1. Ni5S [P-1], on the lattice of Pd5S: WC theoretical band-gap energy 0.00 eV
2. Pd7P2Te [I4/mmm]: r²SCAN electric field gradient (EFG) Vzz at phosphorus nuclei 0.93 ×10²¹ V/m², P quadrupolar asymmetry parameter ηQ 0.00, electric field gradient (EFG) Vzz at tellurium nuclei 11.3 ×10²¹ V/m², Te quadrupolar asymmetry parameter ηQ 0.00
3. Ba₂PtRhO₆ (barium platinum rhodium oxide) [C2/m]: r²SCAN magnetic polarization J 0.084 T, degree of spin polarisation at the Fermi energy -96 %
4. GaAl2As3 [Cc], at 600 K: r²SCAN median free path of the heat carriers 190 nm, median phonon group velocity (heat-carrying modes) 3.0 km s⁻¹, thermal-conductivity-weighted median phonon lifetime 56 ps
5. half-Heusler VCoSn, electrons: r²SCAN + SOC (remark: The undoped crystal's own electrons and holes change the coefficient by 10 μV/K or more up to 10¹⁸ per cm³ at 600 K and up to 10¹⁹ at 900 K, and the second set's often at heavier doping and lower temperature too. Those values hang on the gap, and on giving electrons and holes the same relaxation time) thermopower at 300 K for a doping level of 1e+18 cm⁻³ -537 uV/K, thermopower at 300 K for a doping level of 1e+19 cm⁻³ -340 uV/K, thermopower at 300 K for a doping level of 1e+20 cm⁻³ -161 uV/K, thermopower at 300 K for a doping level of 1e+21 cm⁻³ -57 uV/K
6. CuAuSb2 [Amm2]: r²SCAN bulk modulus 67 GPa
7. ordered Sr₀.₅Ca₀.₅O [P4/mmm]: r²SCAN mean clamped-ion dielectric constant 3.530, long-wavelength refractive index n∞ averaged over polarisation directions 1.879, birefringence (ne − no) 0.001
8. ScRhCuSn intermetallic [F-43m]: r²SCAN (remark: metallic, and in good metals electrons carry most of the heat) K/G 3.48, vl 4.82 km s⁻¹, vt 2.20 km s⁻¹, Debye velocity 2.48 km s⁻¹, Debye characteristic temperature 290 K, minimum lattice thermal conductivity 0.79 W/(m·K)
9. Ce1 S1 Te1 Tl1 [R3m]: HSE06 theoretical minimum direct band gap 2.74 eV
10. Co₃In₂S₂ (cobalt indium sulfide) [R-3m]: r²SCAN αV/3 at 300 K 14.9 10⁻⁶/K, fully quasi-harmonic thermal expansion coefficient at 300 K 16.6 10⁻⁶/K, average Gruneisen parameter at 300 K 1.60, thermal pressure coefficient at 300 K 3.8 MPa/K, relative volume increase due to zero-point motion 0.59 % of volume, 300 K volume 16.12 A^3/atom [expt.: volume 15.93 Å³/atom (diffraction)]
11. ordered W₀.₅Mo₀.₅Se₂ [P-6m2], native molybdenum interstitial (Moᵢ): r²SCAN+rVV10 with HSE06 band edges (remark: further charges may be stable) (+/0) thermodynamic transition level above the valence band edge 1.13 eV, (+/0) thermodynamic transition level below the conduction band edge 0.29 eV
12. Sc₆Ni₅Ir intermetallic [Cmmm]: r²SCAN CIE L* 65, colour parameter a* 9, b* -2, CIELAB chroma 9
13. MgZn2F6 [P42/mnm], at 300 K: r²SCAN 50% thermal conductivity accumulation frequency at 100 nm grain size 91 cm-1, 90% thermal conductivity accumulation frequency at 100 nm grain size 217 cm-1
14. GaTi₃N₂ (gallium titanium nitride) [P6₃/mmc]: r²SCAN volumetric mass density 5.68 g/cm^3, energy above the convex hull of competing phases 21 meV atom⁻¹, cohesive energy (E_coh) 5.93 eV per atom, total density of states (TDOS) at EF 0.58 per eV per atom
15. Nb3 Se6 Sn1 Te2 [P3m1], P = 4.5 GPa: HSE06 theoretical band-gap energy 0.00 eV
16. Bi2 Sb1 Sc1 Se6 [Cm], sheet, 1 ML: HSE06+D3 energy of cleavage 0.23 J m⁻²